SnLa<sub>2</sub>S<sub>5</sub> (Pbam)
functional: DFT-r2SCAN
net magnetic moment μ: 0.0 μ_B/atom

TlPtF3 (Pm-3m)
functional: DFT-r2SCAN
largest atomic magnetic moment: 1.06 μB
saturation magnetization: 0.00 T
ferromagnetic stabilization energy relative to the lowest competing magnetic order: -228 meV per magnetic atom

ordered Zr<sub>0.5</sub>Ti<sub>0.5</sub>TaW (Pmna), 2 + 2 superlattice
functional: DFT-r2SCAN
formation energy per atom: 0.2 eV/atom

TlMg<sub>2</sub> (Pnma)
functional: r2SCAN, for the best-conducting or the mean polarisation
lowest plasmon energy ħω_p (highest-conductivity or averaged polarization): 10.89 eV

MoCuCsSe<sub>4</sub> (I-4)
functional: r2SCAN+rVV10
formation energy per atom: -0.7 eV/atom

K2MnO4 (C2/m)
functional: r2SCAN+U
V/N: 17 Å³ per atom
observed: K2MnO4 (Pnma): volume 16.65 Å³/atom (diffraction)

AgSr2BiS4 (Cmmm)
functional: DFT-r2SCAN
calculated bandgap: 1.1 eV

akimotoite (MgSiO3) (R-3), at 9 GPa
functional: DFT-PBE
remark: doubtful
directional harmonic mean hole mass ⟨1/m<sub>h</sub>*⟩⁻¹: 2.415 m₀

AgUF6 (P42/mcm)
functional: r2SCAN+U
formation energy per atom: -3.1 eV/atom

PdRhNiMn<sub>5</sub> (Immm)
functional: DFT-r2SCAN
D<sub>calc</sub>: 8.01 g/cm3
cohesive energy (E<sub>coh</sub>): 4.08 eV/atom
DOS at the Fermi level: 0.40 per eV per atom

GaCuY<sub>2</sub>Te<sub>4</sub> (R3m)
functional: r2SCAN+rVV10
net magnetic moment μ: 0.0 μ_B/atom

GaTaN<sub>2</sub> (P3m1)
functional: DFT-PBEsol
average DOS within approximately ±0.2 eV of the Fermi level: 0.428 states/eV per atom
average Fermi velocity: 3.936 10⁵ m/s
Hill shear modulus: 68.79 GPa
Hill Young's modulus E<sub>H</sub>: 184.9 GPa
stiffness matrix element C11: 308.6 GPa
stiffness matrix element C12: 119.3 GPa

Rh<sub>2</sub>ScLi (Fm-3m)
functional: DFT-r2SCAN
D<sub>calc</sub>: 7.42 g/cm3
cohesive energy (E<sub>coh</sub>): 4.73 eV/atom
DOS at the Fermi level: 0.37 per eV per atom

FeSeO<sub>4</sub> (Cmcm)
functional: r2SCAN+U
D<sub>calc</sub>: 4.36 g/cm3

WS2 (P63/mmc)
functional: PBE+D3(BJ)
total (electronic + ionic) dielectric constant: 12

ζ-Nb<sub>4</sub>C<sub>3</sub>
functional: DFT-PBE
D<sub>calc</sub>: 7.72 g/cm3
decomposition energy (negative if stable): 30 meV/atom
cohesive energy (E<sub>coh</sub>): 7.93 eV/atom
DOS at the Fermi level: 0.28 per eV per atom